{"formula": "rhombohedral CaMgSn2S4", "sg": "R-3m, No. 166", "xc": "r2SCAN+rVV10", "static dielectric constant κ": 64.7}
{"formula": "ErCoGa", "sg": "Pnma", "xc": "DFT-r2SCAN", "interband ε_2 at 3 eV": 13, "interband ε_2 at 5 eV": 7.6}
{"formula": "monoclinic RbYBe2F8", "sg": "C2/m, No. 12", "xc": "r2SCAN shifted to the HSE06 gap", "n_b(589 nm)": 1.36, "index of refraction at 589 nm along a principal axis tilted 8° from a": 1.36, "principal refractive index at 589 nm (axis nearly normal to the ab plane)": 1.37}
{"formula": "orthorhombic In2O3 (indium(III) oxide)", "sg": "Pbcn, No. 60", "case": "300 K", "xc": "DFT-r2SCAN", "third- to second-order force ratio F_3/F_2 in percent at classical thermal displacements": 16, "four-phonon share of heat-carrying phonon scattering in per cent": 4, "percentage of κ_lat carried by phonon coherences": 4}
{"formula": "AlB2-type vanadium diboride", "sg": "P6/mmm, No. 191", "xc": "rVV10", "volume per atom [Å³/atom]": 7.9, "experiment": "volume = 7.82 Å³/atom (diffraction)"}
{"formula": "Ni3Ga2Sn", "sg": "P-6m2", "xc": "DFT-r2SCAN", "calculated E_gap [eV]": 0.00}
{"formula": "rhombohedral SrMn2(PO4)2", "sg": "R-3, No. 148", "xc": "r2SCAN+U", "one-dimensional rms displacement of Sr atoms at 0 K [angstrom]": 0.048, "one-dimensional rms displacement of Mn atoms at 0 K [angstrom]": 0.045, "one-dimensional rms displacement of P atoms at 0 K [angstrom]": 0.040, "one-dimensional rms displacement of O atoms at 0 K [angstrom]": 0.059}
{"formula": "TaW3Mo4", "sg": "Pmmm", "case": "neutral Mo vacancy (next to 8 W), 32-atom cell, from the pure elements", "xc": "DFT-PBEsol", "ΔE_f [eV]": 3.72}
{"formula": "triclinic La8RuTa7O31N", "sg": "P1, No. 1", "xc": "DFT-r2SCAN", "volume per atom [Å³/atom]": 13.7}
{"formula": "rhombohedral MgGa2S4 (magnesium thiogallate)", "sg": "R-3m, No. 166", "case": "600 K", "xc": "r2SCAN+rVV10", "median v_g (heat carriers, lowest-κ direction) [km/s]": 1.9, "median relaxation time of heat-carrying phonons along the lowest-κ direction [ps]": 68}
{"formula": "monoclinic Tl3BiSn2Te6", "sg": "C2/m, No. 12", "xc": "r2SCAN+rVV10", "number of electrons in occupied 6s states per Tl atom": 1.8, "thallium 6s band centre (filled states only, Fermi level at zero) [eV]": -5.05, "number of electrons in occupied 6p states per Tl atom": 1.2, "number of electrons in occupied 6s states per Bi atom": 2.0, "bismuth 6s band centre (filled states only, Fermi level at zero) [eV]": -10.90, "number of electrons in occupied 6p states per Bi atom": 2.6}
{"formula": "LaSnSe", "sg": "P4/nmm", "xc": "r2SCAN+rVV10", "number of electrons in occupied 5d states per La atom": 1.9, "number of electrons in occupied 4f states per La atom": 0.2, "lanthanum 4f band centre (filled states only, Fermi level at zero) [eV]": -1.84, "number of electrons in occupied 5s states per Sn atom": 1.4, "tin 5s band centre (filled states only, Fermi level at zero) [eV]": -6.92, "number of electrons in occupied 5p states per Sn atom": 2.6}
{"formula": "Sc3SbSe2", "sg": "C2/c", "xc": "DFT-r2SCAN", "bare conduction-electron plasma energy E_p [eV]": 3.93, "minimum unscreened ħω_p over polarizations [eV]": 3.30, "first (lowest) plasmon energy [eV]": 17.71, "opaque-surface solar absorptance α_sol [%]": 55, "visible transmittance T_vis at a film thickness of 10 nm [%]": 50, "width of the photon-energy range with hyperbolic dispersion [eV]": 0.00}
{"formula": "3C-SiC", "sg": "F-43m", "case": "B on C's site next to B on Si's site", "xc": "DFT-r2SCAN", "lowest obtained energy ΔE_min at 3.61 Å defect spacing and charge -2, measured from the closest-pair configuration [eV]": -0.11}
{"formula": "rhombohedral Co3FeS8", "sg": "R-3, No. 148", "xc": "r2SCAN with spin–orbit coupling", "orbital moment of Fe for c-axis magnetisation [Bohr magnetons]": -0.001}
{"formula": "rhombohedral Ti2NiB3", "sg": "R-3m, No. 166", "xc": "derived from the RPA on formation and cohesion (on r2SCAN's orbitals)", "gravimetric heat of formation (RPA, exothermic positive) [kJ/g]": 2.301}